We ran r2SCAN+rVV10 on Ag1 I1 In2 Se3 in P1, no. 1 and found that its D$_{calc}$ is 5.50 g/cm³, its energy above the convex hull of competing phases is 38 meV atom⁻¹ and its cohesive energy is 3.10 eV/atom.

We ran DFT (PBE) on antifluorite dipotassium selenide (lattice parameters set to K$_{2}$S values) (remark: doubtful) and found that its harmonic average of the effective mass of holes over crystal directions is 2.717 m_0.

When tin(II) oxide in Cmce, no. 64 is calculated with HSE06 hybrid DFT, the theoretical energy gap is 2.09 eV. In the lab, SnO (P4/nmm) shows a band gap of 0.7 eV (indirect, approximate).

We ran r2SCAN+U on manganese vanadium fluoride (MnVF$_{4}$) in Cmmm, no. 65 and found that its D$_{calc}$ is 3.92 g/cm³.

When sodium rhodium phosphide (NaRh$_{2}$P$_{2}$) in I4/mmm, no. 139 is calculated with r2SCAN, from the optical spectrum, the conduction-electron plasma energy is 3.78 eV.

We ran r2SCAN meta-GGA on Co2Ni in Pnma and found that its atomic volume is 10.6 Å³ per atom.

When Ge2 In2 S1 Te4 in Cm, no. 8 is calculated with HSE03, the theoretical smallest valence-to-conduction band gap at the same k-point is 0.709 eV.

When zirconium tungsten nitride (ZrWN) in P3m1, no. 156 (lattice parameters set to ZrWC values) is calculated with DFT (PBEsol), the near-Fermi-level density of states (DOS, window half-width ≈ 0.2 eV) is 0.385 states/eV per atom, the average Fermi velocity is 5.832 10⁵ m/s, the Hill-averaged shear modulus G$_{H}$ is 106.7 GPa, the E$_{VRH}$ is 273.7 GPa, the c$_{11}$ is 380.8 GPa and the c$_{12}$ is 82.83 GPa.

We ran LAK on strontium zirconium ruthenium oxide (Sr$_{2}$ZrRuO$_{6}$) in P4/mmm, no. 123 (remark: not the ground state; doubtful) and found that its maximum atom-resolved spin moment is 1.502 Bohr magnetons.

When Ga4 N3 P1 in P3m1, no. 156 is calculated with DFT (PBEsol), the near-Fermi-level density of states (DOS, window half-width ≈ 0.2 eV) is 0.053 states/eV per atom.

When orthorhombic CZGeS is calculated with r2SCAN+rVV10, the static dielectric constant κ is 9.7.

When LiMg2CoO4 in Cmmm is calculated with r2SCAN+rVV10, the ω$_{max}$(Γ) without LO-TO splitting is 613 cm^-1, the strongest IR peak wavenumber is 487 cm^-1, the fraction of the total IR intensity in the strongest line is 18 %, the band strength A of the most intense infrared absorption is 810 km/mol per formula unit and the total IR intensity per unit volume is 66.62 km/mol per Å³.

When tellurium chloropentafluoride in Cc, no. 9 is calculated with r2SCAN+D4, the D$_{calc}$ is 3.46 g/cm³.

When thallium plutonium bromide (Tl$_{2}$PuBr$_{6}$) in P$\bar{3}$1m, no. 162 is calculated with r2SCAN+rVV10, the D$_{calc}$ is 5.45 g/cm³, the energy above the convex hull of competing phases is 54 meV atom⁻¹ and the cohesive energy is 3.21 eV/atom.

We ran PW91 on cubic perovskite cesium cadmium trichloride and found that its theoretical energy gap is 1.68 eV. Measurements on CsCdCl3 (P63/mmc) find an optical gap of 4.75 eV (optical absorption).

We ran r2SCAN+rVV10 on a two-dimensional (2D) nanosheet of brucite H$_{2}$MgO$_{2}$ (2 monolayers) and found that its cleavage energy is 0.59 J/m2.

We ran DFT (PBEsol) on C2 N1 Ta1 Ti2 in P$\bar{3}$m1, no. 164 and found that its bulk resistivity at room temperature is 15.3 micro-ohm cm.

We ran r2SCAN+rVV10 on lithium vanadium nitride (LiVN$_{2}$) in I$\bar{4}$2d, no. 122 and found that its D$_{calc}$ is 3.21 g/cm³ and its cohesive energy is 5.06 eV/atom.

When the Y-Co-Ni compound YCoNi$_{4}$ in Pmc2$_{1}$, no. 26 is calculated with r2SCAN meta-GGA, the net spin moment is 0.52 μB per atom.

We ran r2SCAN+rVV10 on CdGa2SiAs4 in I-42m and found that its net spin moment is 0.00 μB per atom.

When strontium arsenide (SrAs) in P$\bar{6}$2m, no. 189 is calculated with DFT-LDA, the atomic volume is 28.9 Å³ per atom.

We ran r2SCAN meta-GGA on Na2ThTi3O9 in Pnma (remark: without LO-TO splitting) and found that its top zone-centre optical mode is 897 cm^-1.

When scandium gallium nitride (ScGaN$_{2}$) in P3m1, no. 156 is calculated with DFT (PBEsol), the lowest zone-center optical phonon frequency (negative if imaginary) is 145.9 cm^-1, the average lattice thermal conductivity at 300 K is 46.92 W/m·K, the κ$_{L}$ (⊥ c, 300 K) is 51.81 W/m·K, the κ$_{L}$ along the c axis at 300 K is 37.13 W/m·K and the isotopically pure lattice thermal conductivity κ$_{pure}$ at 300 K, averaged over x, y and z is 48.27 W/m·K.

When tantalum titanium carbide (TaTiC$_{2}$) in R$\bar{3}$m, no. 166 is calculated with DFT (PBEsol), the Debye characteristic temperature from elastic data is 703.7 K.